{"formula": "tetragonal CaMg₂NAs", "sg": "P4/mmm", "xc": "MS2", "computed bandgap [eV]": 0.24}
{"formula": "trigonal BTe", "sg": "P-3m1", "xc": "r2SCAN+rVV10", "computed bandgap [eV]": 1.75}
{"formula": "monoclinic K₃Pb₂PaS₆", "sg": "C2/m", "xc": "r2SCAN+rVV10", "computed bandgap [eV]": 1.84}
{"formula": "PbPtO4", "sg": "P2/m", "xc": "DFT-HSE06", "remark": "doubtful", "computed bandgap [eV]": 1.24}
{"formula": "rhombohedral LaCdPS", "sg": "R-3m", "case": "shear strain of +5.4% between the [0001] and [1-100] directions", "xc": "HSE12", "computed bandgap [eV]": 1.55}
{"formula": "α-SeO₂", "case": "-3.6% uniaxial deformation along [100]", "xc": "PBE0", "computed bandgap [eV]": 5.67}
{"formula": "monoclinic Cs₂Hg(CO₃)₂", "sg": "C2/m", "xc": "DFT-HSE06", "computed bandgap [eV]": 2.55}
{"formula": "tetragonal TiW₂O₇", "sg": "I-4m2", "xc": "HSE06+D3", "computed bandgap [eV]": 0.00}
{"formula": "monoclinic Cs₅F₄Cl", "sg": "C2/m", "case": "shear strain of +1.12% between the [100] and [010] directions", "xc": "HISS+SOC", "computed bandgap [eV]": 7.19}
{"formula": "CdHF", "sg": "Fmmm", "xc": "r2SCAN+rVV10", "computed bandgap [eV]": 0.35}
{"formula": "tetragonal Na₄NpO₅", "sg": "I4/m", "xc": "DFT-HSE06", "computed bandgap [eV]": 4.15}
{"formula": "orthorhombic CeCoAl₄", "sg": "Pmma", "xc": "DFT-r2SCAN", "computed bandgap [eV]": 0.00}
{"formula": "tetragonal TaNb₂Mo₅", "sg": "I4/mmm", "case": "biaxially strained by -1% in the (001) plane", "xc": "HSE12+SOC", "computed bandgap [eV]": 0.00}
{"formula": "triclinic C₁₀H₁₀FeN₄O₁₀", "sg": "P-1", "case": "P = 4.5 GPa", "xc": "r2SCAN+rVV10", "remark": "doubtful: the cells may be in different spin or electronic states, so their differences needn't come from the stated change", "computed bandgap [eV]": 0.36}
{"formula": "hexagonal Sr₂NI", "sg": "P6₃/mmc", "xc": "DFT-HSE06", "computed bandgap [eV]": 2.82}
{"formula": "SbPTeSe2", "sg": "Cm", "xc": "r2SCAN+D3(BJ)", "remark": "doubtful: the gap is so narrow that the bands may be crossed or inverted", "computed bandgap [eV]": 0.13}
{"formula": "trigonal Pb₄CdSnSe₆", "sg": "P-3m1", "xc": "DFT-HSE06", "computed bandgap [eV]": 0.63}
{"formula": "Au4Mg3In5", "sg": "P-43m", "xc": "r2SCAN+rVV10", "computed bandgap [eV]": 0.00}
{"formula": "ZrTiTe6", "sg": "P-1", "xc": "DFT-r2SCAN", "computed bandgap [eV]": 0.00}
{"formula": "monoclinic C₁₃H₁₂ClNO", "sg": "P2₁", "xc": "DFT-HSE06", "computed bandgap [eV]": 2.77}
{"formula": "rhombohedral MgSi₂", "sg": "R-3m", "xc": "DFT-HSE06", "computed bandgap [eV]": 0.00}
{"formula": "baddeleyite-type TiO2", "sg": "P21/c", "xc": "HSE06+D3", "computed bandgap [eV]": 3.85, "measured": "TiO2 (anatase, I41/amd): band gap = 3.2 eV (bulk value)"}
{"formula": "rhombohedral Sn₃(PO₄)F₃", "sg": "R3", "xc": "DFT-HSE06", "computed bandgap [eV]": 4.88, "measured": "optical gap = 4.31 eV (at room temperature, by diffuse reflectance, on a powder)"}
{"formula": "NiPS3", "sg": "C2/m", "xc": "HSEsol", "computed bandgap [eV]": 2.87, "measured": "optical gap = 1.6 eV (monoclinic)"}
{"formula": "Al4AsSb3", "sg": "P3m1", "case": "-1.5% uniaxial strain along [0001]", "xc": "PBE0", "computed bandgap [eV]": 1.53}
{"formula": "orthorhombic TbPtGe₂", "sg": "Immm", "xc": "DFT-r2SCAN", "remark": "4f levels left out", "computed bandgap [eV]": 0.00}
{"formula": "pyrite-type GeO₂", "xc": "DFT-HSE06", "computed bandgap [eV]": 3.19, "measured": "GeO2 (rutile, P42/mnm): band gap = 4.68 eV (10 K, optical absorption)"}
{"formula": "orthorhombic Pb₂SnHf₃O₉", "sg": "Cmmm", "case": "in the Pb₂SnTi₃O₉ lattice", "xc": "evGW@r2SCAN", "computed bandgap [eV]": 2.74}
{"formula": "monoclinic SrCa₂Ni₂", "sg": "C2/c", "xc": "DFT-r2SCAN", "computed bandgap [eV]": 0.00}
{"formula": "hexagonal GeSe", "sg": "P6₃/mmc", "case": "(10-10) plane strained biaxially by +2.4%, remaining dimensions unchanged", "xc": "DFT-HSE06", "computed bandgap [eV]": 0.00, "measured": "unstrained GeSe (orthorhombic distorted rocksalt, Pnma): band gap = 1.1 eV"}
{"formula": "orthorhombic Y₄PtSe₃", "sg": "Cmmm", "xc": "DFT-r2SCAN", "computed bandgap [eV]": 0.00}
{"formula": "triclinic Ru₄O₃F₉", "sg": "P1", "xc": "DFT-HSE06", "computed bandgap [eV]": 1.35}